DFT results

DFT (r2SCAN) predicts that TlAgMg2Te3 (space group P3m1) has a crystal density of 5.47 g/cm³, a ΔE vs. competing phases of 60 meV per atom and a crystal binding energy relative to isolated atoms of 2.83 eV per atom. DFT (LDA) predicts that ordered Ge0.5SiSn0.5C (space group Imm2) (+1.5% biaxial strain in the (010) plane) has a calculated band gap E_g of 0.0 eV. HSE06 defect energies in mass action predicts that aluminum-doped 4H-SiC with a doping concentration of 10^19.55 cm⁻³, grown at 1950 °C, an anion share of 1 and a hydrogen pressure of 10^−1 bar (remark: hydrogen from H2 or its compound with the anion, whichever gives it the lower chemical potential) has a log₁₀ of the valence-band hole concentration in cm⁻³ of 18.36, a log10 of the compensating charge density in cm⁻³ of 15.66 and a supersaturation in energy terms of -0.376 eV. DFT (r2SCAN) predicts that Fe9Co16Si7 (space group Fm-3m) has a volume per atom of 11 A^3/atom. DFT (r2SCAN) gives the (11-20) surface of delafossite LaCuO2 (space group R-3m) (5.8 Å film) a ⟨d_NN⟩ of 1.921 Å, a film thickness (nucleus to nucleus) of 3.639 Å and a shortest interatomic distance d_min of 1.787 Å. DFT (r2SCAN) gives Rb3MoO4F (space group R3m) a calculated band gap E_g of 5.2 eV. DFT (r2SCAN) gives CsCrCoP2 (space group I-4m2) a crystal density of 4.67 g/cm³, a ΔE vs. competing phases of 30 meV per atom, a crystal binding energy relative to isolated atoms of 3.67 eV per atom and a N(E_F) of 0.34 per eV per atom. DFT (LDA) predicts that a sheet of SnCuO2 (space group P4mm) (2 layers) has a cleavage energy of 0.5 J/m2. revPBE gives Li3Al2GaO6 (space group C2/m) a directionally averaged hole effective mass (harmonic mean) of 1.427 m_0, a G_VRH of 82.13 GPa, a VRH Young's modulus of 203.1 GPa, a highest zone-center phonon frequency of the computed cell of 640.8 cm^-1, a mixing enthalpy with respect to R-3m LiAlO2 and R-3m LiGaO2 of 7.651 meV per atom and a ν_VRH of 0.236. PET-OMat-S (machine-learned potential) predicts that β-cristobalite SiO2 (space group I-42d) (at 4 GPa) has a volume per atom of 14 A^3/atom. As measured, SiO2 (P3221) at ambient pressure has a volume of 12.56 Å³/atom (298 K, diffraction). PBE+D3(BJ) gives a free-standing 2D crystal of ordered Mo0.5W0.5S2 (space group C2/m) (2 layers) a cleavage energy of 0.6 J/m2. PBEsol+DMFT at 600 K with a fixed double counting, paramagnetic predicts that BaCo2Ge2 (space group I4/mmm) (double counting: fixed, kelvin: 600) has a DMFT bandgap E_g in the PM phase of 0.0 eV, a mass enhancement m*/m from DFT+DMFT of 1.4, a γ_DMFT per f.u. of 12.7 mJ/(mol K²), a largest PM-state long-lived site magnetic moment along one axis calculated with DMFT of 0.2 μB and a highest DMFT-calculated instantaneous local moment along the quantization axis of 1.43 μB. DFT (r2SCAN) predicts that AgSbSe2F6 (space group C2/c) has a magnetic moment of 0.0 μB per atom. DFT (PBE) predicts that cubic Laves phase SrIr2 has an average DOS within approximately ±0.2 eV of the Fermi level of 1.050 states/eV per atom. r²SCAN+rVV10 predicts that rock-salt AgCl (space group Fm-3m) has a crystal density of 5.72 g/cm³, a ΔE vs. competing phases of -49 meV per atom and a crystal binding energy relative to isolated atoms of 2.91 eV per atom. Experiment gives it a density of 5.56 g/cm³ (single crystal, 293 K) and a cohesive energy of 127.2 kcal/mol (298 K). CHGNet 0.3.0+D3(BJ) (machine-learned potential) gives a free-standing 2D crystal of ordered W0.5Mo0.5Se2 (space group C2/m) (2 layers) a cleavage energy of 0.5 J/m2. G₀W₀@r²SCAN (without spin-orbit coupling, for such light atoms) gives Si2N3H (space group Cmc21) a calculated spin-orbit-corrected G0W0 minimum direct gap of 7.61 eV and a calculated E_g,dir − E_g (G0W0+SOC) of 0.16 eV. DFT (r2SCAN) gives GdCuSi (space group P6_3/mmc) an E_form of -0.7 eV per atom. DFT (r2SCAN) predicts that CsLaS2 (space group R-3m) has an ε_∞ of 4.44. hybrid DFT (HSE06) predicts that KTlF4 (space group P4/mmm) has a calculated band gap E_g of 4.0 eV. DFT (PBEsol) gives ScAuGe (space group P6_3mc) (+0.5% biaxial strain in the (0001) plane) a volume per atom of 18 A^3/atom. Experimentally, unstrained ScAuGe (P63mc) has a volume of 18.34 Å³/atom (diffraction). DFT (PBE) gives ordered Ta0.4Nb0.6 (space group R-3m) (remark: doubtful: it includes the strain energy of another functional's geometry) an E_form of 0.0 eV per atom. MACE-MPA-0 (machine-learned potential) gives Ru2Ti3 (space group I4/mmm) a volume per atom of 15 A^3/atom. GLLB-SC predicts that BeZn2S3 (space group P3m1) (+3% biaxial strain in the (10-10) plane) has a directionally averaged hole effective mass (harmonic mean) of 0.500 m_0. derived from r²SCAN and from the RPA on formation and cohesion (on PBE's orbitals) gives fluorite-type RhH2 a RPA correction to E_form of 0.14 eV per atom. DFT (r2SCAN) predicts that UCoH (space group Cmcm) (no spin) has a volume per atom of 12 A^3/atom. DFT (r2SCAN) predicts that Ag3GeTe4 (space group I-42m) has a volume per atom of 31 A^3/atom. PET-OMAD, quasi-harmonic to first order (on a structure that the potential relaxed and DFT didn't) gives corundum-type Co2O3 a direction-averaged linear CTE at room temperature (MLIP) of 5.4 ×10⁻⁶ K⁻¹, a mean α_L (ML potential, 300–1000 K) of 7.4 ×10⁻⁶ K⁻¹, an a-axis CTE at room temperature (MLIP) of 4.1 ×10⁻⁶ K⁻¹, a MLIP-predicted axial thermal expansion coefficient α_b at room temperature of 4.1 ×10⁻⁶ K⁻¹ and a thermal expansion coefficient along the c axis at room temperature from a machine-learned potential of 8.0 ×10⁻⁶ K⁻¹. DFT (PBEsol) predicts that BaSrHfTiO6 (space group F-43m) has a relative permittivity ε_r (electronic contribution, averaged over directions) of 5.397. r²SCAN, of the electrons alone, at long wavelengths gives NaCuF4 (space group I4/mcm) an optical index n of 1.599 and a linear birefringence of 0.072. DFT (PBEsol) predicts that SrPd2Ag3 (space group P6/mmm) has a resistivity of a square wire of width 8 nm at room temperature of 22.7 μΩ cm. G0W0 with spin-orbit coupling gives K3(B12H12)I (space group R-3m) a calculated band gap E_g of 7.2 eV.